- cubic AgCd (Pm-3m, cubic), at 1.5 GPa: PBE density of states within about 0.2 eV of the Fermi level 0.246 states/eV per atom, mean Fermi velocity 14.69 10⁵ m/s, Drude plasma energy (mean over directions) 9.314 eV, resistivity times mean free path, ρλ (mean over directions) 8.782 10⁻¹⁶ Ω m²
- hexagonal LuAuGe (P6_3mc, hexagonal): LDA (remark: doubtful) density of states within about 0.2 eV of the Fermi level 0.145 states/eV per atom
- rhombohedral MoGeC2 (R3m, rhombohedral): PBE density of states within about 0.2 eV of the Fermi level 0.385 states/eV per atom, mean Fermi velocity 3.131 10⁵ m/s
- A15 Nb3Sb, -1.2% uniaxial strain along [001]: vdW-DF2 (remark: doubtful) density of states within about 0.2 eV of the Fermi level 0.477 states/eV per atom
- tetragonal Pt2Si: revPBE density of states within about 0.2 eV of the Fermi level 0.248 states/eV per atom, mean Fermi velocity 10.62 10⁵ m/s
- cubic LiGa2Sn (Fm-3m, cubic): LDA (remark: doubtful) density of states within about 0.2 eV of the Fermi level 0.499 states/eV per atom, mean Fermi velocity 8.376 10⁵ m/s
- orthorhombic AlCu (Pmmn, orthorhombic): PBE density of states within about 0.2 eV of the Fermi level 0.244 states/eV per atom, mean Fermi velocity 8.270 10⁵ m/s
- rock-salt ScP (Fm-3m), at 4 GPa: r²SCAN density of states within about 0.2 eV of the Fermi level 0.107 states/eV per atom, Drude plasma energy (mean over directions) 2.922 eV, resistivity times mean free path, ρλ (mean over directions) 44.14 10⁻¹⁶ Ω m²
- fcc Cu, at 6 GPa: TPSS density of states within about 0.2 eV of the Fermi level 0.287 states/eV per atom, mean Fermi velocity 11.17 10⁵ m/s
- InTe-II: r²SCAN density of states within about 0.2 eV of the Fermi level 0.473 states/eV per atom, mean Fermi velocity 9.550 10⁵ m/s, Drude plasma energy (mean over directions) 6.622 eV, resistivity times mean free path, ρλ (mean over directions) 12.16 10⁻¹⁶ Ω m²
- tetragonal BaAg2As2 (I4/mmm, tetragonal): r²SCAN density of states within about 0.2 eV of the Fermi level 0.327 states/eV per atom, Drude plasma energy (mean over directions) 2.664 eV, Drude plasma energy (in the basal plane) 2.505 eV, Drude plasma energy (along c) 2.957 eV, resistivity times mean free path, ρλ (mean over directions) 34.12 10⁻¹⁶ Ω m², resistivity times mean free path, ρλ (in the basal plane) 42.18 10⁻¹⁶ Ω m²
- GaCBr, 2D slab: PBE+D3(BJ)+SOC (remark: doubtful) density of states within about 0.2 eV of the Fermi level 0.135 states/eV per atom
- trigonal InAlNSb (P3m1, trigonal): PBEsol (remark: doubtful) density of states within about 0.2 eV of the Fermi level 0.200 states/eV per atom, mean Fermi velocity 5.103 10⁵ m/s
- cubic TiNi2Zr (Fm-3m, cubic): LDA density of states within about 0.2 eV of the Fermi level 1.295 states/eV per atom, mean Fermi velocity 3.169 10⁵ m/s
- rhombohedral HfVWC2 (R3m, rhombohedral): r²SCAN density of states within about 0.2 eV of the Fermi level 0.296 states/eV per atom, shear modulus (Hill average) 157.2 GPa, Young's modulus (Hill average) 390.0 GPa, elastic constant C11 462.1 GPa, elastic constant C12 114.4 GPa, elastic constant C13 154.2 GPa
- trigonal RhAgCu2 (P3m1, trigonal): PBE density of states within about 0.2 eV of the Fermi level 0.771 states/eV per atom, mean Fermi velocity 4.178 10⁵ m/s
- AuCu3-type YIn3 (Pm-3m), at 4 GPa: PBE density of states within about 0.2 eV of the Fermi level 0.444 states/eV per atom
- C15 TaV2 (Fd-3m), at 6 GPa: r²SCAN density of states within about 0.2 eV of the Fermi level 1.257 states/eV per atom
- rock-salt ScN (Fm-3m): PBEsol density of states within about 0.2 eV of the Fermi level 0.031 states/eV per atom, shear modulus (Hill average) 166.3 GPa, Young's modulus (Hill average) 396.3 GPa, elastic constant C11 429.3 GPa, elastic constant C12 106.4 GPa, elastic constant C44 169.7 GPa
- CaHg2 (P6/mmm): MS2 density of states within about 0.2 eV of the Fermi level 0.475 states/eV per atom, mean Fermi velocity 6.388 10⁵ m/s
- famatinite (Cu3SbS4), +1.5% shear strain between [110] and [001]: vdW-DF2 density of states within about 0.2 eV of the Fermi level 0.523 states/eV per atom, energy relative to the unstrained cell 0.363 meV/atom, shear stress 0.343 GPa
- RuO2 (P42/mnm): WC density of states within about 0.2 eV of the Fermi level 0.557 states/eV per atom
- rocksalt NbC (Fm-3m, cubic), +0.8% biaxial strain in the (001) plane: PBEsol density of states within about 0.2 eV of the Fermi level 0.367 states/eV per atom, mean Fermi velocity 8.085 10⁵ m/s, Drude plasma energy (mean over directions) 7.495 eV, Drude plasma energy (in the basal plane) 7.495 eV, Drude plasma energy (along c) 7.495 eV, resistivity times mean free path, ρλ (mean over directions) 7.176 10⁻¹⁶ Ω m²
- cubic Ti3AlC (Pm-3m, cubic): PBEsol density of states within about 0.2 eV of the Fermi level 0.581 states/eV per atom, shear modulus (Hill average) 108.4 GPa, Young's modulus (Hill average) 266.2 GPa, elastic constant C11 346.3 GPa, elastic constant C12 70.99 GPa, elastic constant C44 92.39 GPa [experiment: shear modulus = 83.4 GPa (powder), Young's modulus = 208.9 GPa (powder)]
- monoclinic HfTaSe4 (P2/m, monoclinic): rev-vdW-DF2 density of states within about 0.2 eV of the Fermi level 0.352 states/eV per atom
- Ag2CuSn (P21/m), (010) surface, 9.1 Å film: optB86b-vdW density of states within about 0.2 eV of the Fermi level 0.258 states/eV per atom
- tetragonal ZrTaC2 (P4/mmm, tetragonal): SCAN density of states within about 0.2 eV of the Fermi level 0.266 states/eV per atom, mean Fermi velocity 8.060 10⁵ m/s
- (001) monoclinic WMo surface (P2_1/m, monoclinic), 15.6 Å film: PBE density of states within about 0.2 eV of the Fermi level 0.644 states/eV per atom
- trigonal RuCu2Al (P-3m1, trigonal), on the lattice of AgCu2Al: WC density of states within about 0.2 eV of the Fermi level 0.898 states/eV per atom
- (110) orthorhombic IrMoO5 surface (Amm2, orthorhombic), 4.1 Å film: PBEsol (remark: doubtful) density of states within about 0.2 eV of the Fermi level 0.180 states/eV per atom
- cubic CoCuAl2 (Fm-3m, cubic): PBEsol density of states within about 0.2 eV of the Fermi level 0.509 states/eV per atom, mean Fermi velocity 5.606 10⁵ m/s, shear modulus (Hill average) 70.42 GPa, Young's modulus (Hill average) 184.5 GPa, elastic constant C11 203.3 GPa, elastic constant C12 141.2 GPa
- W2IrAg (Pmm2): RPBE density of states within about 0.2 eV of the Fermi level 0.652 states/eV per atom, mean Fermi velocity 3.941 10⁵ m/s